First-principles data

formula & symmetry & case & lab value & functional & remark & result \\
\hline
orthorhombic CsPbBr$_3$ & Pnma & - & static permittivity 20.5 (MHz dielectric measurement) & r2SCAN and r2SCAN+rVV10 & - & static dielectric constant 11.5 \\
melt-quenched amorphous Si$_{0.71}$H$_{0.24}$B$_{0.05}$ (density 1.995 g/cm³) & - & - & - & r2SCAN with HSE06's shift & a learned potential made the glass; this method failed a lab check: refractive index & refractive index at 633 nm 3.546 \\
orthorhombic LiCeSi$_2$ & Pnma & - & - & r2SCAN & - & plasma frequency 1.43 eV; rms Fermi velocity 1.93 ×10⁵ m/s; resistivity times mean free path 50.4 ×10⁻¹⁶ Ω m²; lowest plasma frequency 1.29 eV; highest plasma frequency 1.63 eV; resistivity times mean free path along best axis 41.9 ×10⁻¹⁶ Ω m² \\
La2MgPt4Si3 & P-4m2 & (112) surface, ending in PtSi over La2MgPt2Si & - & r2SCAN & - & surface energy 1.10 J/m2 \\
IrLa$_6$I$_{10}$ & P$\bar{1}$, #2 & - & - & r2SCAN+rVV10 & - & electrons per atom (filled shells, I 5p) 5.3; band centre from the valence band top (filled shells, I 5p) -4.18 eV \\
monoclinic Sr$_5$CaO$_6$ & C2/m & - & - & r2SCAN & - & electron effective mass 0.53 m_e \\
orthorhombic Ag$_2$O$_3$ & Fdd2 & 600 K & - & r2SCAN & - & frequency below which heat is carried (50%) 69 cm-1; frequency below which heat is carried (90%) 138 cm-1 \\
orthorhombic Mg$_6$Ge$_2$Si & Immm & - & - & r2SCAN & - & magnetic moment 0.00 μB/atom \\